At the DFT (r2SCAN) level, Hf4CoGa (space group P4/mcc) shows a number of 5d electrons per hafnium atom in filled states of 3.0, a centre of gravity of the occupied Hf 5d states with respect to the Fermi energy of -1.63 eV, a number of 3d electrons per cobalt atom in filled states of 7.9, a centre of gravity of the occupied Co 3d states with respect to the Fermi energy of -2.09 eV, a number of 4s electrons per gallium atom in filled states of 1.1 and a centre of gravity of the occupied Ga 4s states with respect to the Fermi energy of -6.61 eV.
According to DFT (r2SCAN), orthorhombic HfTi2VO8 (space group #21) (+1.6% (100) biaxial strain) has a cell parameter a of 5.326 Å, a unit-cell edge length b of 9.855 Å, a c-axis lattice parameter of 5.514 Å, a mass per unit volume of 5.200 g/cm³, a mean nearest-neighbor separation of 1.950 Å and a shortest V–neighbor distance in the first coordination shell of 1.918 Å.
At the r²SCAN+rVV10 level, orthorhombic Eu2CdAs2 (space group #36) shows an elastic constant C11 of 108 GPa, an elastic constant C12 of 37.7 GPa, an elastic constant C13 of 32.5 GPa, an elastic constant C22 of 81.5 GPa, an elastic constant C23 of 34.0 GPa and an elastic constant C33 of 49.3 GPa.
According to r²SCAN+D3(BJ)-ATM, SnGeSiO6 (space group P312) (-4.5% biaxial strain in the (0001) plane) has a wavenumber of the lowest-lying optical phonon at the Brillouin zone centre (negative if imaginary) of 233.4 cm^-1, an average high-frequency dielectric constant of 3.653, a n_avg (long-wavelength limit, mean over directions) of 1.911 and a birefringence (n_e − n_o) of 0.022.
According to DFT (r2SCAN), rhombohedral Sc4Co2Rh (space group #166) has a DOS(E_F) of 0.34 per eV per atom.
According to DFT (r2SCAN), triclinic RuAs3 (space group #2) has an elastic constant C44 of 97.5 GPa, an elastic constant C55 of 75.3 GPa, an elastic constant C66 of 92.3 GPa, an elastic constant C14 of 3.4 GPa, an elastic constant C15 of 12.8 GPa and an elastic constant C16 of 15.9 GPa.
According to DFT (r2SCAN), Pd8AuSe2 (space group Cm) has an elastic constant C44 of 37.2 GPa, an elastic constant C55 of 20.8 GPa, an elastic constant C66 of 36.7 GPa, an elastic constant C15 of -6.5 GPa, an elastic constant C25 of 14.7 GPa and an elastic constant C35 of -3.5 GPa.
At the r²SCAN + SOC level, p-type transport in trigonal calcium dihydroxide (space group #164) shows a maximum S²σ/τ at 300 K of 20 ×10¹⁰ W/(m K² s), a maximum S²σ/τ at 600 K of 50 ×10¹⁰ W/(m K² s) and a maximum S²σ/τ at 900 K of 69 ×10¹⁰ W/(m K² s).
At the MACE-MPA-0 (machine-learned potential) level, Mg4Ta2O9 (space group P3c1) shows a K_0 of 153 GPa.
According to r²SCAN+rVV10, monoclinic C14H12BrNO (space group #4) has a convex hull distance ΔE_hull of 219 meV atom⁻¹, an E_coh of 5.09 eV per atom and a mass per unit volume of 1.71 g/cm³.
At the hybrid DFT (HSE06) level, tetragonal strontium niobium oxynitride (space group #140) shows a calculated band-gap energy of 1.4 eV. As measured, it has a band gap of 1.8 eV (perovskite, powder, UV-vis diffuse reflectance spectroscopy).
At the r²SCAN + SOC level, p-type transport in monoclinic diindium pentatelluride (space group #12) (remark: The undoped crystal's own electrons and holes change the coefficient by 10 μV/K or more up to 10¹⁹ per cm³ at 900 K, and the second set's often at heavier doping and lower temperature too. Those values hang on the gap, and on giving electrons and holes the same relaxation time. r2SCAN usually makes a gap too narrow) shows a thermopower S with 1e+18 carriers/cm³ at 900 K of 206 uV/K, a thermopower S with 1e+19 carriers/cm³ at 900 K of 494 uV/K, a thermopower S with 1e+20 carriers/cm³ at 900 K of 313 uV/K and a thermopower S with 1e+21 carriers/cm³ at 900 K of 139 uV/K.
According to r²SCAN with HSE06 band edges, Mg on Sc's site in Sc2Mo3O12 (space group Pbcn) has an E(0/−1) - E_VBM of 1.23 eV and an E_CBM - E(0/−1) of 3.91 eV.
According to DFT (r2SCAN), rhombohedral Ca4RhAu2 (space group #166) has a hyperbolic spectral bandwidth Δ(ħω) of 0.00 eV and an interband ε_2 averaged over 800–2500 nm of 40.
According to r²SCAN+U, tetragonal Tl2CuCoF6 (space group #139) has an E_f of -2.0 eV per atom.
According to DFT (r2SCAN), D019 Mg3Sn has a hyperbolic spectral bandwidth Δ(ħω) of 0.00 eV and an interband ε_2 averaged over 800–2500 nm of 52.
At the DFT-LDA level, trigonal HfSn3Se8 (space group #164) (cell parameters taken from VSn3Se8) shows a calculated band-gap energy of 0.0 eV.
At the hybrid DFT (HSE06) level, In on C's site in Si2(CN2)N2 (space group Aea2) (remark: further charges may be stable) shows a ZPL (e⁻ capture at q = 0) of 3.88 eV, a classical barrier for nonradiative electron capture in the 0 charge state of 2.23 eV and a PL peak position for radiative electron capture by the 0 charge state of 2.92 eV.
At the PET-MAD-S 1.6 (machine-learned potential) level, V3Cu4 (space group P6/mmm) shows an E_f of 0.3 eV per atom.
At the DFT (r2SCAN) level, orthorhombic YSc2Zn2 (space group #63) shows a cell volume per atom of 21 Å3/atom.
According to MS2, PbCdTe2 (space group R3m) (remark: doubtful: it includes the strain energy of another functional's geometry) has an E_f of -0.2 eV per atom.
According to DFT (r2SCAN), monoclinic LaMoB3 (space group #11) has a K_0 of 175 GPa.
At the DFT (r2SCAN) level, orthorhombic CaLaNi (space group #63) shows a K_0 of 31 GPa.
At the r²SCAN+rVV10 level, monoclinic CrAsTe4 (space group #10) shows a PDOS(E_F) of chromium 3d orbitals per eV per atom of Cr of 0.20, a PDOS(E_F) of arsenic 4s orbitals per eV per atom of As of 0.060, a PDOS(E_F) of arsenic 4p orbitals per eV per atom of As of 0.092, a PDOS(E_F) of tellurium 5s orbitals per eV per atom of Te of 0.009 and a PDOS(E_F) of tellurium 5p orbitals per eV per atom of Te of 0.42.